Simulation summary

When monoclinic FeHfBr6 (iron hafnium bromide) [#15] is calculated with r2SCAN+U+rVV10, the in-plane electron effective mass is 4.3 m0, the n-type DOS effective mass is 8.3 m0, the effective density of states for electrons at T = 300 K is 6e+20 cm^-3, the ΔE to next CB (same spin) is 0.07 eV, the hole effective mass is 8.8 m0 and the hole mass m_h along the layers is 6.5 m0.

When NaPaI4 [C2/m] is calculated with r2SCAN+rVV10, the in-plane electron effective mass is 2.0 m0, the n-type DOS effective mass is 3.0 m0, the effective density of states for electrons at T = 300 K is 1.3e+20 cm^-3, the ΔE to next CB (same spin) is 0.00 eV, the separation between E_c↑ and E_c↓ is 0.22 eV and the hole effective mass is 5.1 m0.

We ran r2SCAN+U+rVV10 on monoclinic CrI6Sb [#5] and found that its in-plane electron effective mass is 2.9 m0, its n-type DOS effective mass is 1.7 m0, its effective density of states for electrons at T = 300 K is 5.6e+19 cm^-3, its ΔE to next CB (same spin) is 0.13 eV, its separation between E_c↑ and E_c↓ is 1.59 eV and its hole effective mass is 1.5 m0.

When orthorhombic LiI·H2O [#51] is calculated with r2SCAN+rVV10, the in-plane electron effective mass is 0.57 m0, the n-type DOS effective mass is 0.50 m0, the effective density of states for electrons at T = 300 K is 8.8e+18 cm^-3, the CB1–CB2 separation is 0.08 eV, the hole effective mass is 0.90 m0 and the hole mass m_h along the layers is 1.0 m0.

When monoclinic AsBrSe [#11] is calculated with r2SCAN+rVV10, the in-plane electron effective mass is 0.36 m0, the n-type DOS effective mass is 0.82 m0, the effective density of states for electrons at T = 300 K is 1.9e+19 cm^-3, the CB1–CB2 separation is 0.57 eV, the hole effective mass is 1.2 m0 and the hole mass m_h along the layers is 1.0 m0.

We ran r2SCAN+rVV10 on monoclinic PdSnS4 (palladium tin sulfide) [#10] and found that its in-plane electron effective mass is 0.52 m0, its n-type DOS effective mass is 1.6 m0, its effective density of states for electrons at T = 300 K is 5.1e+19 cm^-3, its CB1–CB2 separation is 0.41 eV, its hole effective mass is 0.77 m0 and its hole mass m_h along the layers is 2.2 m0.

When monoclinic GaTe is calculated with r2SCAN+rVV10, the in-plane electron effective mass is 0.24 m0, the n-type DOS effective mass is 0.63 m0, the effective density of states for electrons at T = 300 K is 1.3e+19 cm^-3, the CB1–CB2 separation is 0.00 eV, the hole effective mass is 0.56 m0 and the hole mass m_h along the layers is 0.89 m0. In experiments on it, the hole mass is 0.6 m_e (single crystal, density-of-states mass from a fit to Hall data).

When monoclinic I6PuSb [#5] is calculated with r2SCAN+rVV10, the in-plane electron effective mass is 36 m0, the n-type DOS effective mass is 15 m0, the effective density of states for electrons at T = 300 K is 1.4e+21 cm^-3, the ΔE to next CB (same spin) is 0.00 eV, the separation between E_c↑ and E_c↓ is 1.11 eV and the valence-band density-of-states effective mass is 20 m0.

When Fe2InI6Cl2 [P1] is calculated with r2SCAN+U+rVV10, the in-plane electron effective mass is 3.1 m0, the n-type DOS effective mass is 5.9 m0, the effective density of states for electrons at T = 300 K is 3.6e+20 cm^-3, the ΔE to next CB (same spin) is 0.05 eV, the hole effective mass is 1.5 m0 and the hole mass m_h along the layers is 1.0 m0.

When C10H10Cu3N4O12 [P21/c] is calculated with r2SCAN+rVV10, the in-plane electron effective mass is 13 m0, the n-type DOS effective mass is 4.7 m0, the effective density of states for electrons at T = 300 K is 2.6e+20 cm^-3, the ΔE to next CB (same spin) is 0.00 eV, the separation between E_c↑ and E_c↓ is 0.36 eV and the hole effective mass is 19 m0.

When orthorhombic AsInSe [#62] is calculated with r2SCAN+rVV10, the in-plane electron effective mass is 0.21 m0, the n-type DOS effective mass is 0.42 m0, the effective density of states for electrons at T = 300 K is 6.9e+18 cm^-3, the CB1–CB2 separation is 0.00 eV, the hole effective mass is 0.60 m0 and the hole mass m_h along the layers is 0.95 m0.

When monoclinic YPO4·2H2O [#15] is calculated with r2SCAN+rVV10, the in-plane electron effective mass is 0.55 m0, the n-type DOS effective mass is 0.55 m0, the effective density of states for electrons at T = 300 K is 1e+19 cm^-3, the CB1–CB2 separation is 0.33 eV, the hole effective mass is 7.9 m0 and the hole mass m_h along the layers is 7.3 m0.

We ran r2SCAN+rVV10 on monoclinic AgN2O6 [#14] and found that its in-plane electron effective mass is 2.2 m0, its n-type DOS effective mass is 4.9 m0, its effective density of states for electrons at T = 300 K is 2.7e+20 cm^-3, its ΔE to next CB (same spin) is 0.30 eV, its separation between E_c↑ and E_c↓ is 2.69 eV and its hole effective mass is 3.3 m0.

We ran r2SCAN+rVV10 on monoclinic AgRhBr4 (silver rhodium bromide) [#12] and found that its in-plane electron effective mass is 1.1 m0, its n-type DOS effective mass is 4.7 m0, its effective density of states for electrons at T = 300 K is 2.5e+20 cm^-3, its CB1–CB2 separation is 0.36 eV, its hole effective mass is 1.1 m0 and its hole mass m_h along the layers is 0.79 m0.

We ran r²SCAN on monoclinic AgRuF7 (silver ruthenium fluoride) [#14] and found that its in-plane electron effective mass is 1.8 m0, its n-type DOS effective mass is 8.3 m0, its effective density of states for electrons at T = 300 K is 6e+20 cm^-3, its ΔE to next CB (same spin) is 0.00 eV, its hole effective mass is 2.4 m0 and its hole mass m_h along the layers is 1.6 m0.

We ran r2SCAN+rVV10 on C2H5ClN6PbS [P21/c] and found that its in-plane electron effective mass is 2.9 m0, its n-type DOS effective mass is 4.7 m0, its effective density of states for electrons at T = 300 K is 2.6e+20 cm^-3, its CB1–CB2 separation is 0.00 eV, its hole effective mass is 4.2 m0 and its hole mass m_h along the layers is 3.1 m0.